According to DFT (LDA), C3HFTe3 (space group No. 14) (under 4 GPa) has a density of states within about 0.4 eV of the Fermi level of 0.158 states/eV per atom.
At the r2SCAN+rVV10 level, K3Y3PaS8 (space group No. 166) shows an electrons per atom (filled shells, K 3p) of 6.0, a band centre from the valence band top (filled shells, K 3p) of -14.81 eV, an electrons per atom (filled shells, Y 4d) of 1.7, an electrons per atom (filled shells, Pa 6d) of 2.4, an electrons per atom (filled shells, Pa 5f) of 1.8 and a band centre from the valence band top (filled shells, Pa 5f) of -1.33 eV.
According to r2SCAN+rVV10, TlAgAcCl5 (space group No. 15) has a field gradient Vzz (Tl) of 9.84 ×10²¹ V/m², a field gradient's asymmetry (Tl) of 0.55, a field gradient Vzz (Ag) of -5.25 ×10²¹ V/m², a field gradient's asymmetry (Ag) of 0.20, a field gradient Vzz (Ac) of 14.0 ×10²¹ V/m² and a field gradient's asymmetry (Ac) of 0.95.
At the r2SCAN+U+rVV10 level, Rb2VI5 (space group No. 8) shows a magnetic moment of 0.00 μB/atom.
According to DFT-r2SCAN, Li2Ca3Al (space group No. 164) has an interband ε2 (0.5 eV) of 82, an interband ε2 (0.75 eV) of 44, an interband ε2 (1 eV) of 20, an interband ε2 (1.25 eV) of 13, an interband ε2 (1.5 eV) of 9.3 and an interband ε2 (2 eV) of 6.5.
According to DFT-r2SCAN, Ba3ZnGa2 (space group Cmmm) has a unscreened plasma energy of free electrons of 4.02 eV, a least unscreened plasma energy over polarisations of 3.46 eV, a lowest plasmon of 8.87 eV, a plasmonic quality −ε1/ε2 at 633 nm of 0.75, a sunlight absorbed by an opaque piece of 33 % and a daylight through a 10 nm film of 35 %.
According to HSE06 + SOC, electrons in LaAsS (space group Pnma) has a Seebeck coefficient at 600 K (doping 1e+18 per cm³) of -42 μV/K, a Seebeck coefficient at 600 K (doping 1e+19 per cm³) of -124 μV/K and a Seebeck coefficient at 600 K (doping 1e+20 per cm³) of -76 μV/K.
At the r2SCAN+U level, Sr3Cr2O8 (space group No. 5) shows a calculated band gap of 0.50 eV.
According to r2SCAN+rVV10, C3H6N2O2S (space group No. 14) has an energy above hull of 96 meV/atom, a cohesive energy of 4.44 eV/atom and a density of 1.69 g/cm³.
At the HSE06+D3(BJ) level, 1T-platinum(IV) selenide (space group No. 164) ([11-20] axis strained by +1%, remaining dimensions unchanged) shows a density of states within about 0.2 eV of the Fermi level of 0.066 states/eV per atom.
At the DFT-HSE06 level, Mg2Ni3As (space group R-3m) shows a calculated band gap of 0.00 eV.
According to DFT-r2SCAN, Ca2HfO4 (space group No. 55) has a band edge's slope at 300 K (conduction edge at a fixed lattice) of -0.29 meV/K, a band edge's zero point shift (conduction edge at a fixed lattice) of -210 meV and a band edge's shift at 300 K (conduction edge at a fixed lattice) of -251 meV.
According to DFT-r2SCAN, a neutral S-site vacancy (next to 1 Fe and 3 Ni) in FeCoNi4S8 (space group No. 119) (simulation box of 28 atoms) (remark: doubtful) has a mean outward shift of the defect site's first shell of neighbours of -0.027 Å and a largest shift of a host atom of 0.146 Å.
According to r2SCAN+rVV10, Ag3SbBr2Cl6 (space group C2/m) has a volume of 25.5 Å³/atom.
At the DFT-r2SCAN level, β-cadmium monouranate (evaluated at temperature T = 600 K) shows a cubic forces at classical thermal displacements percent of harmonic of 21, a four phonon percent of heat carrying phonons scattering of 16 and a tunnelling percent of conductivity of 10.
At the DFT-HSE06 level, K3BeZr6Cl15 (space group No. 15) shows a calculated least direct gap of 1.63 eV and a calculated band gap with spin-orbit coupling of 1.60 eV.
According to DFT-r2SCAN, SrPdO3 (space group No. 63) has an isochoric specific heat at 298 K of 0.403 J/(g K).
According to r2SCAN+rVV10 with HSE06 band edges, a film of monoclinic Gd3BiO3(100) on cubic Ge(100) (remark: 4f levels left out) has a valence offset (film less substrate) of 0.430 eV and a conduction offset (film less substrate) of 0.380 eV.
In the lab, NaFeZr2F11 (C2/m) shows a volume of 14.17 Å³/atom (293 K, diffraction). According to r2SCAN+U, NaFeZr2F11 (space group No. 12) has a volume of 14.4 Å³/atom.
At the DFT (LDA) level, Ag-site Sb in RhAgTe4 (space group No. 10) (site fraction 1/4) (remark: doubtful: it includes the strain energy of another functional's geometry) shows a substitution energy of -0.42 eV.
According to DFT-r2SCAN, Sr2RhPtGa4 (space group Amm2) has an elastic constant (C44) of 20.5 GPa, an elastic constant (C55) of 27.0 GPa and an elastic constant (C66) of 52.5 GPa.
At the DFT-r2SCAN level, LiSrAlF6 (space group P-31c) shows a distance to the next valence band of 0.00 eV.
According to r2SCAN+U, NaFe2Mo2O8(OH)·H2O (space group No. 8) has an energy above hull of 14 meV/atom and a density of 3.91 g/cm³.
At the DFT-r2SCAN level, crystalline HfWN2 on amorphous Al2O3 with 7 O/nm² between them (remark: a learned potential made the glass) shows a work function of the parted electrode of 5.599 eV.
According to DFT-r2SCAN, YLu3Sb2S2 (space group No. 8) has a lowest optical phonon at the zone centre (negative if imaginary) of 66.45 cm⁻¹.
At the r2SCAN+rVV10 level, Ge-site Ir in Ge2As2Te5 (space group No. 164) (site fraction 1/8) (remark: doubtful: the moment doesn't fit the electron count, so bands are partly filled on this k-mesh) shows a net spin moment of the cell of 0.554 μB and a largest spin moment on one atom of 0.086 μB.
According to r2SCAN+U and PBEsol+U, indium manganite (MnInO3) (space group No. 194) has a static dielectric constant of 20.6.
At the r2SCAN+rVV10 level, C16H24AgKN4O12 (space group I4/m) (remark: without LO-TO splitting) shows a highest zone-center phonon of 3551 cm-1.
At the rVV10 level, TbPO4 (space group I41/amd) shows a bulk modulus of 146 GPa.
According to DFT-r2SCAN, Na2AlGaTe4 (space group No. 121) has a calculated smallest direct gap of 1.134 eV.
At the DFT-r2SCAN level, Y3RhPt2Zn2Sn (space group No. 38) shows a states at the Fermi level of 0.62 per eV per atom.
At the r2SCAN+rVV10 level, amorphous Si32Ge29Se39 (remark: a learned potential made the glass) shows an electronic dielectric constant of 10.4 and a static dielectric constant of 13.8.